r²SCAN gives ScZrInAl (space group P4mm) a computed bandgap of 0.00 eV.

HSE gives Np$_{3}$O$_{10}$Rb$_{4}$ (space group I4/mmm) a computed bandgap of 0.00 eV.

r²SCAN gives TlPbF3 (space group R3c) a computed bandgap of 4.03 eV.

r2SCAN+U gives MnInWO6 (space group P42nm) a computed bandgap of 0.92 eV.

DD-RSH-CAM gives CH$_{2}$ClI (space group Pna2$_{1}$) a computed bandgap of 6.41 eV.

HSE predicts that Tb3CuSiSe7 (space group P63) (remark: 4f levels left out) has a computed bandgap of 2.35 eV.

LDA predicts that BiO$_{2}$ (bismuth dioxide) (space group C2/c) (uniaxial [001] strain of +1%) has a computed bandgap of 1.03 eV. In the lab, unstrained BiO2 (C2/c) shows an optical gap of 2.0 eV (at an unstated temperature).

r²SCAN predicts that C$_{2}$CuSSc$_{4}$ (space group P$\bar{6}$m2) has a computed bandgap of 0.00 eV.

r²SCAN predicts that MgCdPbHgSe4 (space group I-4) (at 4.5 GPa) has a computed bandgap of 1.24 eV.

r²SCAN predicts that NaU2Hf4P7 (space group P63/mmc) has a computed bandgap of 0.00 eV.

HSE gives AgGaTe2 (space group I-42d) a computed bandgap of 1.19 eV. Measurements on it find a band gap of 1.32 eV (chalcopyrite, 300 K).

r²SCAN gives Al$_{5}$CuRh$_{4}$ (space group P4/mmm) (under biaxial strain of +2.4% in the (001) plane) a computed bandgap of 0.00 eV.

HSE predicts that C$_{12}$H$_{8}$CuN$_{2}$O$_{4}$ (space group Cc) has a computed bandgap of 4.00 eV.

r²SCAN gives AgGaZn$_{4}$ (space group C2/m) a computed bandgap of 0.00 eV.

HSE predicts that a random alloy of AgIn0.5Rh0.5O2 (space group R-3m) has a computed bandgap of 2.04 eV.

GGA-PBEsol predicts that AlAs$_{3}$In$_{2}$ (space group P3m1) (same cell size and shape as In$_{2}$AlP$_{3}$) has a computed bandgap of 0.73 eV.

r²SCAN gives B$_{4}$RuW (space group P$\bar{6}$m2) a computed bandgap of 0.00 eV.

HSE predicts that Ag$_{2}$F$_{6}$Sc (space group Pnnm) has a computed bandgap of 0.41 eV.

r²SCAN predicts that YNiIn (space group P-62m) (+3% biaxial strain in the (10-10) plane, other dimensions held) has a computed bandgap of 0.00 eV.

HSE gives O$_{4}$TaTi (space group Pc) a computed bandgap of 2.27 eV.

WC predicts that LaAg2In2 (space group I4/mmm) has a computed bandgap of 0.00 eV.

r²SCAN gives CuNi$_{3}$Si$_{4}$ (space group Pm) a computed bandgap of 0.00 eV.

GW (G0W0@r2SCAN) gives Ca$_{3}$V$_{2}$O$_{8}$ (calcium orthovanadate) (space group R$\bar{3}$m) a computed bandgap of 5.84 eV. Experiment gives Ca3V2O8 (R3c) an optical gap of 3.55 eV (powder, UV-vis diffuse reflectance onset).

HSE predicts that Bi$_{3}$FSr$_{5}$ (space group I4/mcm) has a computed bandgap of 0.52 eV.